Computed values

LAK run on Ga4Al3As7 [R3] (remark: doubtful: it includes the strain energy of another functional's geometry) finished: ΔE_f = -0.52 eV/atom
DFT (r2SCAN) run on Ta4Ir5In [Pmmm] finished: average Bader volume per Ta atom = 12.7 Å3, average Bader volume per Ir atom = 19.1 Å3, average Bader volume per In atom = 14.4 Å3
DFT (r2SCAN) run on Zr2PbP [P6_3/mmc] finished: calculated bandgap = 0.00 eV
DFT (r2SCAN) run on Cs2Cu3TiF12 [P2_1/c] finished: effective hole mass parallel to a = 3.8 m0
r²SCAN+rVV10 run on Tl2PtBrCl3 [Amm2] finished: E_hull = 44 meV atom⁻¹, cohesive energy = 3.22 eV/atom, calculated density = 6.18 g/cm³, formation energy with SOC = -0.837 eV/atom
DFT (r2SCAN) run on AgCo3CuAl3 [P4mm] finished: magnetic moment per atom = 0.55 μ_B/atom
r²SCAN+rVV10 run on Ge2SbS3 [P2_1/m], evaluated at temperature T = 600 K finished: frequency at 50% cumulative lattice thermal conductivity for 100 nm grains = 57 cm⁻¹, frequency at 90% cumulative lattice thermal conductivity for 100 nm grains = 130 cm⁻¹
DFT (r2SCAN) run on BaNb3O7N [Cm] finished: electron occupation of the 5p subshell per barium atom = 5.9, normalized first moment of the occupied Ba 5p projected density of states about the VBM = -11.51 eV, electron occupation of the 4d subshell per niobium atom = 2.6, normalized first moment of the occupied Nb 4d projected density of states about the VBM = -4.24 eV, electron occupation of the 2p subshell per oxygen atom = 4.9, normalized first moment of the occupied O 2p projected density of states about the VBM = -3.36 eV
DFT (r2SCAN) run on MnPd2O6 [Pnnm] finished: electron DOS mass m_de = 0.76 m0, conduction-band effective DOS at room temperature = 1.7e+19 per cm³, CB1–CB2 separation within the CBM spin channel = 0.13 eV, effective mass (holes) = 7.5 m0, valence-band density-of-states effective mass = 12 m0, effective density of states at the valence band edge at room temperature = 1e+21 per cm³
r²SCAN + spin-orbit coupling run on C30H28N2O14Zn3 [P-1] finished: r2SCAN band gap with spin-orbit coupling = 2.66 eV
DFT (r2SCAN) run on Ti2IrO6 [Pmma] finished: calculated density = 6.74 g/cm³, energy above the convex hull of competing phases = 31 meV atom⁻¹, cohesive energy = 6.23 eV/atom, DOS at E_F = 0.18 per eV per atom
r²SCAN+rVV10 run on AuSn(10-11) with a TbAs(100) overlayer finished: work per unit area to separate the interface into two free surfaces = 1.21 J m⁻², minimum distance across the interface d_min = 2.46 angstrom, Φ(film) − Φ(substrate) = -0.601 eV
DFT (PBEsol) run on RbI [F-43m] finished: average volume per atom = 68.5 Å³/atom [experiment: RbI (Fm-3m): volume 49.21 Å³/atom (diffraction)]
r²SCAN+rVV10 run on IrTe6I3 [R-3c] finished: phononic thermal conductivity κ_ph parallel to the crystallographic a axis at room temperature from the BTE at the r2SCAN level = 0.48 W/m·K, r2SCAN lattice thermal conductivity κ_L in the b direction at room temperature from the phonon Boltzmann equation = 0.48 W/m·K, lattice thermal conductivity along [001] at room temperature obtained by solving the BTE with r2SCAN force constants = 1.95 W/m·K, mean free path above which phonons carry half of the heat at room temperature (Boltzmann transport, r²SCAN) = 11.2 nm, isotopically pure average lattice thermal conductivity at room temperature (r2SCAN, BTE) = 0.97 W/m·K, four-phonon scattering rate of heat-carrying phonons normalized to their total rate at room temperature (Boltzmann equation, r2SCAN functional) = 18.0 %
r²SCAN+rVV10 run on BaAl2Te4 [P4/nbm] finished: shear modulus G = 15.9 GPa, Young's modulus E = 39.7 GPa, ν = 0.25, calculated density = 4.75 g/cm³, K = 25.9 GPa, A^U = 0.25
r²SCAN+U run on CaFe5O7 [Cmcm] finished: E_hull = 25 meV atom⁻¹, calculated density = 5.13 g/cm³
optPBE-vdW run on BaMg2Ag2Ga2 [R-3m] finished: density of electronic states g(E) within roughly 0.2 eV on either side of the Fermi level = 0.541 states/eV per atom
DFT (r2SCAN) run on K3NaPb2O6 [C2/m] finished: E_hull = 0.0 meV atom⁻¹, cohesive energy = 3.64 eV/atom, calculated density = 5.88 g/cm³, formation energy with SOC = -1.404 eV/atom
r²SCAN shifted to the HSE06 gap + spin-orbit coupling run on BiGa2OF7 [Imm2] finished: energy at which direct absorption first reaches 1 per micrometre = 5.38 eV, calculated excess of the optical onset over the energy gap = 0.09 eV, energy at which direct absorption first reaches 10 per micrometre = 5.43 eV, 589 nm absorption coefficient due to k-conserving transitions = 0.00 per μm, ideal PCE at 0.5 μm absorber thickness (direct transitions only) = 0.0 %
r²SCAN+rVV10 run on SrYScTe4 [P2/m], at 600 K finished: frequency at 50% cumulative lattice thermal conductivity for 100 nm grains = 50 cm⁻¹, frequency at 90% cumulative lattice thermal conductivity for 100 nm grains = 110 cm⁻¹
optB88-vdW run on Zr2CoNi [P2_1/m], +1% biaxial strain parallel to (001) finished: calculated bandgap = 0.00 eV
DFT (r2SCAN) run on VCr3B8 [Pm], spin-orbit: if heavy finished: phonon-limited resistivity at room temperature along the most conductive direction (r2SCAN, with any spin-orbit correction) = 8.87 μΩ-cm, resistivity anisotropy ρ_max/ρ_min (r2SCAN, with any spin-orbit correction) = 3.23, r2SCAN Ziman electron-phonon resistivity at 77 K, SOC-corrected where applicable = 0.58 μΩ-cm, d ln ρ_e-ph/dT at room temperature (r2SCAN, SOC-corrected where applicable) = 0.500 % per K, r2SCAN Drude scattering time τ of electrons at room temperature, including any SOC correction = 19.1 fs, bare plasma frequency from the r2SCAN functional, after any correction for spin-orbit effects = 4.12 eV
r²SCAN+rVV10 shifted to the HSE06 gap run on C7H8KNO3 [P2_1/c] finished: energy at which direct absorption first reaches 1 per micrometre = 4.23 eV, calculated excess of the optical onset over the energy gap = 0.04 eV, energy at which direct absorption first reaches 10 per micrometre = 4.25 eV, 589 nm absorption coefficient due to k-conserving transitions = 0.00 per μm, ideal PCE at 0.5 μm absorber thickness (direct transitions only) = 0.0 %
r²SCAN+U run on BaYMn2O5 [P4/mmm] finished: unscreened free-electron (Drude) plasma energy = 2.67 eV, lowest of the three principal unscreened plasma energies = 0.03 eV, lowest plasmon frequency = 1.49 eV, onset of interband transitions = 3.24 eV, width of the transparent window on the high-energy side of the plasmon = 1.75 eV, solar absorptance of an opaque sample = 73 %
DFT (r2SCAN) run on HfZn2Ga5 [C2/m] finished: Zn–Ga nearest-neighbor distance = 2.48 angstrom, Hf–Ga nearest-neighbor distance = 2.77 angstrom
r²SCAN+rVV10 run on In2Nb3S6 [R32] finished: shear modulus G = 29.5 GPa, Young's modulus E = 69.9 GPa, ν = 0.19, calculated density = 4.92 g/cm³, K = 24.4 GPa, A^U = 3.7
GW (G0W0 from r²SCAN) run on β-Bi2Ti4O11 finished: calculated direct band gap = 4.20 eV, quasiparticle weight at the valence band maximum = 0.74, quasiparticle weight at the conduction band minimum = 0.74, calculated E_gap with SO coupling = 3.76 eV, calculated direct gap E_g,dir with spin-orbit coupling included = 4.19 eV [experiment: Bi2Ti4O11 (monoclinic, C2/c): optical gap 3.24 eV (powder, UV-Vis diffuse reflectance)]
r²SCAN+rVV10 run on ordered MoTe1.5Se0.5 [Pm] finished: electronic density of states at the Fermi level N(E_F) = 0.21 per eV per atom
DFT (r2SCAN) run on Ni5AgGa4 [P4/mmm] finished: ΔE_f = -0.27 eV/atom
DFT (r2SCAN) run on In3GaAl6As6Sb4 [C2], +2% uniaxial deformation along [100] finished: electron band mass = 0.09 m0
r²SCAN with HSE06 band edges run on La3InO6 [Cmc21], Mg on In's site, in the growth that favours it most finished: formation energy at the VBM for charge state +1 = 0.96 eV, formation energy at the VBM for charge state 0 = 1.43 eV, formation energy at the VBM for charge state -1 = 2.35 eV
r²SCAN+rVV10 run on La4GeS3 [I4/mmm] finished: elastic stiffness constant C11 = 186 GPa, elastic stiffness constant C12 = 23.3 GPa, elastic stiffness constant C13 = 23.0 GPa, elastic stiffness constant C33 = 189 GPa, elastic stiffness constant C44 = 28.4 GPa, elastic stiffness constant C66 = 30.0 GPa